DFT results

With r2SCAN, we obtain for CoPd5In9 in P31m a formation energy per atom of -0.44 eV/atom. Calculations on InIrTi in C2/m, monoclinic with r2SCAN yield a formation energy per atom of -0.58 eV/atom. Calculations on SnBa3S4 in P4/mmm, tetragonal with PBEsol yield a formation energy per atom of -1.68 eV/atom. With r2SCAN+rVV10, we obtain for Te2S3 in P21, monoclinic a formation energy per atom of 0.02 eV/atom. With r2SCAN, we obtain for AlCuPt2 in I4/mmm, tetragonal a formation energy per atom of -0.76 eV/atom. With r2SCAN, we obtain for CsCl-type ZnLa a formation energy per atom of -0.33 eV/atom. Measurements on it find a formation enthalpy of -59.99 kJ/mol (powder, 298 K, solution calorimetry in liquid tin). With r2SCAN, we obtain for Ga4Zn3PdY2 in P-4m2, tetragonal a formation energy per atom of -0.58 eV/atom. With r2SCAN, we obtain for IrCuS2 in P2/m, monoclinic a formation energy per atom of -0.35 eV/atom. Calculations on KSr2IO6 in P21/c with r2SCAN yield a formation energy per atom of -1.94 eV/atom. Calculations on C5H16N2O10Te2V2 in P-1 with r2SCAN+U+rVV10 yield a formation energy per atom of -0.84 eV/atom. With r2SCAN, we obtain for In4La3Ge in I4/mcm, tetragonal a formation energy per atom of -0.73 eV/atom. Calculations on In5S7 in C2/m, monoclinic with r2SCAN yield a formation energy per atom of -0.69 eV/atom. With r2SCAN+rVV10, we obtain for Fe5W2Ta3Li3Ge5 in C2, monoclinic a formation energy per atom of -0.12 eV/atom. Calculations on PdAgCl3 in C2/m, monoclinic with r2SCAN+rVV10 yield a formation energy per atom of -0.66 eV/atom. With r2SCAN, we obtain for Th4P3N2 in C2/m, monoclinic a formation energy per atom of -1.77 eV/atom. Calculations on Fe2SiSe in Cmcm, orthorhombic with PBEsol yield a formation energy per atom of -0.19 eV/atom. Calculations on Cu2NiAl in Pmm2, orthorhombic with r2SCAN yield a formation energy per atom of -0.25 eV/atom. Calculations on Pb2Rb3I2Br5 in I4/mmm, tetragonal with r2SCAN+rVV10 yield a formation energy per atom of -1.40 eV/atom. With r2SCAN, we obtain for PtHfSSe3 in P3m1, trigonal (remark: doubtful: it includes the strain energy of another functional's geometry) a formation energy per atom of -1.07 eV/atom. With PET-OMat-S (machine-learned potential), we obtain for CuAg3 in I4/mmm, tetragonal a formation energy per atom of 0.07 eV/atom. With r2SCAN, we obtain for FeCoSr4N4 in P21/m, monoclinic a formation energy per atom of -0.71 eV/atom. Calculations on InAlSb2 in I-42d with r2SCAN+rVV10 yield a formation energy per atom of -0.22 eV/atom. With r2SCAN, we obtain for Ba3Pd2In4 in C2/m a formation energy per atom of -0.56 eV/atom. With r2SCAN+rVV10, we obtain for DyGdS2Br2 in Pmm2, orthorhombic a formation energy per atom of -2.28 eV/atom.